Calculated properties

We ran PET-OMat-S (machine-learned potential) on orthorhombic Mn<sub>3</sub>Co<sub>5</sub> (Pmm2) (+4.5% biaxial (001) strain at constant perpendicular cell length) and found that its E<sub>strain</sub> is 32.12 meV/atom and its mean in-plane stress σ<sub>∥</sub> (positive = tensile) is 12.37 GPa.
We ran mBEEF on tetragonal ordered Hf<sub>0.5</sub>Zr<sub>1.5</sub>Ni (P4mm) and found that its mean atomic volume is 18.0 Å3/atom.
We ran r2SCAN on Mg2CrTaN4 (P2/m) and found that its elastic constant C<sub>11</sub> is 460 GPa, its elastic constant C<sub>12</sub> is 88.1 GPa, its elastic constant C<sub>13</sub> is 93.3 GPa, its elastic constant C<sub>22</sub> is 491 GPa, its elastic constant C<sub>23</sub> is 85.8 GPa and its elastic constant C<sub>33</sub> is 441 GPa.
When a sheet of BiSeI (P21/m) (1 layer) is calculated with r²SCAN+D3(BJ), the hole effective mass m<sub>h</sub>* harmonically averaged over directions is 0.901 m_0.
We ran HSEsol on orthorhombic BiSbSe<sub>3</sub> (Pmn2<sub>1</sub>) and found that its conduction-band effective mass is 0.31 m_0.
We ran r²SCAN+rVV10 on monoclinic C<sub>19</sub>H<sub>16</sub>BrOP (P2<sub>1</sub>) and found that its distance to the convex hull is 224 meV/atom, its cohesive energy of the solid is 5.07 eV atom⁻¹ and its ρ is 1.51 g/cm3.
When monoclinic La<sub>3</sub>PtAg (C2/m) is calculated with r2SCAN, the zz component of the Ag electric-field-gradient tensor in its principal axis system is -11.1 ×10²¹ V/m² and the asymmetry parameter η of the Ag EFG tensor is 0.59.
We ran LDA (VWN) on an iodine atom occupying a chlorine lattice site in trigonal Eu<sub>2</sub>H<sub>3</sub>Cl (P-3m1) (1/4 substitution) and found that its total spin moment per cell is 55.98 μ_B and its largest local spin magnetic moment μ<sub>spin</sub> is 6.817 μ_B.
When Cu2ZnGeSe4 (I-4) (no spin) is calculated with r²SCANh, the mean atomic volume is 21.7 Å3/atom. Experimentally, Cu2ZnGeSe4 (I-42m) has a volume of 21.73 Å³/atom (diffraction).
We ran r2SCAN on TiP-type HfAs (P6<sub>3</sub>/mmc) and found that its incompressibility is 135 GPa.
When conduction-band electrons in monoclinic Ag<sub>2</sub>CdSnTe<sub>3</sub>S (Cm) is calculated with r²SCAN + SOC (remark: The undoped crystal's own electrons and holes change the coefficient by 10 μV/K or more up to 10¹⁸ per cm³ at 600 K and up to 10¹⁹ at 900 K, and the second set's often at heavier doping and lower temperature too. Those values hang on the gap, and on giving electrons and holes the same relaxation time. r2SCAN usually makes a gap too narrow. HSE06 gives these bands a gap of 0.57 eV), the S at carrier concentration 1e+18 cm⁻³ and T = 300 K is -187 uV/K, the S at carrier concentration 1e+19 cm⁻³ and T = 300 K is -74 uV/K and the S at carrier concentration 1e+20 cm⁻³ and T = 300 K is -49 uV/K.
We ran HSE06 + SOC on holes in cubic magnesium silver antimonide (F-43m) and found that its S at carrier concentration 1e+18 cm⁻³ and T = 300 K is -1 uV/K, its S at carrier concentration 1e+19 cm⁻³ and T = 300 K is -1 uV/K, its S at carrier concentration 1e+20 cm⁻³ and T = 300 K is 0 uV/K and its S at carrier concentration 1e+21 cm⁻³ and T = 300 K is 6 uV/K.
We ran r²SCAN + SOC on Sn2P2Se6 (P21/c) (remark: The undoped crystal's own electrons and holes change the coefficient by 10 μV/K or more up to 10¹⁸ per cm³ at 900 K, and the second set's often at heavier doping and lower temperature too. Those values hang on the gap, and on giving electrons and holes the same relaxation time. r2SCAN usually makes a gap too narrow. HSE06 gives these bands a gap of 1.67 eV) and found that its Seebeck coefficient S of the undoped material at 900 K is -436 uV/K.
We ran r2SCAN on tetragonal Mg<sub>2</sub>PtCu (I-4m2) and found that its ε<sub>2</sub>^inter(0.5 eV) is 21, its ε<sub>2</sub>^inter(0.75 eV) is 23, its ε<sub>2</sub>^inter(1 eV) is 14, its ε<sub>2</sub>^inter(1.25 eV) is 10, its ε<sub>2</sub>^inter(1.5 eV) is 21 and its ε<sub>2</sub>^inter(2 eV) is 7.8.
When tetragonal Ti<sub>3</sub>Cu<sub>4</sub>Si<sub>6</sub> (I4/mmm) is calculated with r2SCAN, the mean atomic volume is 13.4 Å3/atom.
We ran r²SCAN+rVV10 on rhombohedral KCeSe<sub>2</sub> (R-3m) and found that its m<sub>e</sub>* (∥ ab) is 12 m_0 and its electron effective mass along the c axis is 40 m_0.
When Te2O3F2 (P-1) (+1% biaxial strain in the (001) plane) is calculated with rVV10 (remark: without LO-TO splitting), the maximum zone-center phonon frequency (no LO-TO splitting) is 663 cm-1.
We ran r2SCAN on orthorhombic Pd<sub>3</sub>Ge (Pnma) and found that its distance between the nearest palladium and germanium atoms is 2.44 Å.
We ran r2SCAN on the (111) surface of cubic MgAg<sub>2</sub>Ga (Fm-3m) (half a plane of Mg termination above Ag) and found that its out-of-plane displacement of outer magnesium atoms (positive away from the slab centre) is -0.21 Å.
When tetragonal Rb<sub>2</sub>BaIrO<sub>4</sub> (P-4m2) is calculated with r2SCAN, the mean atomic volume is 18.9 Å3/atom.
When orthorhombic KNaS (Pnma) is calculated with r2SCAN, the E<sub>form</sub> is -1.30 eV atom⁻¹.
When triclinic AgZn<sub>3</sub>GaS<sub>5</sub> (P1) is calculated with r2SCAN (remark: without LO-TO splitting), the maximum zone-center phonon frequency (no LO-TO splitting) is 369 cm-1.
We ran r²SCAN+rVV10 on the (102) surface of ZnInGaS4 (I-4) and found that its surface energy σ is 0.78 J/m^2.
When orthorhombic C<sub>3</sub>H<sub>7</sub>MnNO<sub>7</sub> (P2<sub>1</sub>2<sub>1</sub>2<sub>1</sub>) is calculated with r²SCAN+U+rVV10, the absolute value of the nuclear quadrupole coupling constant of manganese is 9.78 MHz and the highest-frequency Mn NQR line is 2.81 MHz.
When hexagonal Ho<sub>6</sub>CoPb<sub>2</sub> (P-62m) is calculated with r²SCAN+DMFT at 600 K with a fixed double counting, paramagnetic (remark: 4f levels left out; 4f moments left out), the gap in the paramagnetic DMFT spectral function is 0.0 eV, the DMFT mass renormalization is 1.00, the DMFT Sommerfeld coefficient per mole of formula units is 19.5 mJ/(mol K²), the maximum instantaneous local moment along a single axis (DMFT) is 1.43 μ_B and the maximum persistent local moment μ<sub>loc</sub> (one Cartesian component, paramagnetic DMFT) is 0.10 μ_B.
We ran r²SCAN+D4 on AlB2-type MnB2 (P6/mmm) and found that its mean atomic volume is 7.8 Å3/atom. In the lab, it shows a volume of 7.92 Å³/atom (diffraction).
When cubic WNi<sub>4</sub>Ir (F-43m) is calculated with r2SCAN, the D(E<sub>F</sub>) is 0.85 per eV per atom.
When amorphous Zr60Hf25Al15 oxide is calculated with r²SCAN+rVV10 (remark: a learned potential made the glass), the mass density is 6.265 g/cm3, the Young's modulus E is 148.749 GPa, the mean coordination of the cations is 6.222, the average bond length is 2.090 Å and the energy of formation ΔE<sub>f</sub> is -3.622 eV atom⁻¹.
We ran HSE06 on Sr2ZnN2 (I4/mmm) and found that its optical dielectric constant is 5.18, its refr. index is 2.28, its birefringence is 0.363, its optical reflectivity at photon energies below E<sub>g</sub> is 0.152 and its electronic polarizability α<sub>e</sub> is 13.2 Å³ per formula unit.
We ran r2SCAN on CuBeGaSe3 (Cm) and found that its Cu-projected ⟨ω<sub>ph</sub>⟩ is 125 cm-1, its Be-projected ⟨ω<sub>ph</sub>⟩ is 441 cm-1, its Ga-projected ⟨ω<sub>ph</sub>⟩ is 178 cm-1 and its Se-projected ⟨ω<sub>ph</sub>⟩ is 166 cm-1.
We ran LDA on Rb2ScSbTe4 (P2/m) and found that its conduction-band effective mass is 0.19 m_0.
We ran PBE0 on cubic Ba<sub>2</sub>CrSbO<sub>6</sub> (Fm-3m) (+0.75% (111) biaxial strain) and found that its lowest zone-centre optic mode frequency (negative when imaginary) is 127.5 cm-1.